Simulation summary

Q: What does HSE06 give for monoclinic LaBiZnFeO₆ (#7)?
A: The maximum magnitude of the atomic-sphere moment μ(Fe) is 3.83 μ_B and the maximum magnitude of the atomic-sphere moment μ(O) is 0.17 μ_B.

Q: What does HSE06 give for triclinic K₂HgMnCl₆ (#2)?
A: The maximum magnitude of the atomic-sphere moment μ(Mn) is 4.46 μ_B.

Task: estimate the HSE06 result for orthorhombic Rb₂FeGeF₆ (#71).
Answer: maximum magnitude of the atomic-sphere moment μ(Fe) 3.48 μ_B

Task: estimate the HSE06 result for PbInCrF6 (P-31c).
Answer: maximum magnitude of the atomic-sphere moment μ(Cr) 2.44 μ_B

Q: What does HSE06 give for hexagonal PbCd₂Ni₆Te₃O₁₈ (#176)?
A: The maximum magnitude of the atomic-sphere moment μ(Ni) is 1.70 μ_B.

Task: estimate the HSE06 result for Ca3Fe5Sn3O16 (Pm).
Answer: maximum magnitude of the atomic-sphere moment μ(Fe) 4.06 μ_B and maximum magnitude of the atomic-sphere moment μ(O) 0.29 μ_B

Task: estimate the HSE06 result for NiGa2O4 (R3m).
Answer: maximum magnitude of the atomic-sphere moment μ(Ni) 1.69 μ_B

Q: What does HSE06 give for orthorhombic CsAgFeF₆ (#62)?
A: The maximum magnitude of the atomic-sphere moment μ(Fe) is 4.09 μ_B, the maximum magnitude of the atomic-sphere moment μ(Ag) is 0.62 μ_B and the maximum magnitude of the atomic-sphere moment μ(F) is 0.20 μ_B.

Q: What does HSE06 give for orthorhombic Sr₂YAlCr₂O₇ (#46)?
A: The maximum magnitude of the atomic-sphere moment μ(Cr) is 2.80 μ_B.

Task: estimate the HSE06 result for monoclinic FeSnWO₆ (#15).
Answer: maximum magnitude of the atomic-sphere moment μ(Fe) 3.52 μ_B

When Sr2CeIrO6 (P21/c) is measured, the ordered moment is 0.5 μB (for Ir, 4 K, neutron powder diffraction).
Task: estimate the HSE06 result for monoclinic Sr₂CeIrO₆ (#14).
Answer: maximum magnitude of the atomic-sphere moment μ(Ir) 0.52 μ_B

Q: What does HSE06 give for monoclinic TlAgMnBr₄ (#11)?
A: The maximum magnitude of the atomic-sphere moment μ(Mn) is 4.40 μ_B.